BaHgO2 (R-3m)
functional: DFT (PBEsol)
lowest ω$_{opt}$(Γ) (< 0 if imaginary): 76.00 1/cm
average electronic part of the relative permittivity: 3.728
κ$_{L}$ perpendicular to c at room temperature: 5.770 W/m-K
directionally averaged long-wavelength refractive index: 1.931
n$_{e}$ − n$_{o}$: 0.293

YScGaN$_{3}$ (P3m1), in the YScInN$_{3}$ lattice
functional: DFT (PBEsol)
avg. NN distance r$_{NN}$: 2.300 Å
mean distance between the gallium site and the 6 closest atoms: 2.273 Å

Li$_{2}$Sn$_{5}$ (P4/mbm)
functional: r2SCAN meta-GGA
ΔH$_{f}$: -0.15 eV atom⁻¹

RaSr$_{2}$TeO$_{6}$ (Imm2)
functional: r2SCAN meta-GGA
ΔH$_{f}$: -2.48 eV atom⁻¹

MnCu (Pnma)
functional: r2SCAN meta-GGA
maximum local magnetic moment: 3.77 μ_B
μ_0M_s: 0.00 T
spin polarization ratio at the Fermi energy (absolute value): 0.0 %
energetic preference for ferromagnetism over the lowest-lying alternative ordering: -161 meV per magnetic atom

Mg$_{4}$HgIn (Amm2)
functional: r2SCAN meta-GGA
theoretical density: 5.29 g/cm3
energy of cohesion: 1.75 eV atom⁻¹
N(E$_{F}$): 0.373 per eV per atom

CsCl-type RbI (Pm-3m)
functional: HSE06@PBE
computed band gap: 4.48 eV
expt.: RbI (Fm-3m): band gap 5.8 eV

Li$_{2}$CdSiS$_{4}$ (I-4)
functional: HSEsol
computed band gap: 4.35 eV
expt.: Li2CdSiS4 (Pmn21): band gap 3.76 eV

MgIrAl (F-43m)
functional: a learned potential, quasi-harmonic to first order, on a structure that the potential relaxed and DFT didn't
α$_{c}$ (300 K, MLIP): 8.6 ×10⁻⁶ K⁻¹

LiBi (Pnma)
functional: r2SCAN+rVV10
theoretical density: 7.48 g/cm3
energy relative to the most stable decomposition products: 56 meV per atom
energy of cohesion: 2.44 eV atom⁻¹
N(E$_{F}$): 0.39 per eV per atom
expt.: LiBi (tetragonal, P4/mmm): density 7.43 g/cm³ (X-ray)

Cr3MoO8 (P21/c)
functional: r2SCAN+U
theoretical density: 5.19 g/cm3
energy relative to the most stable decomposition products: 9 meV per atom
N(E$_{F}$): 0.05 per eV per atom

Ca$_{4}$SbAsO (I4mm)
functional: r2SCAN meta-GGA
ΔH$_{f}$: -1.91 eV atom⁻¹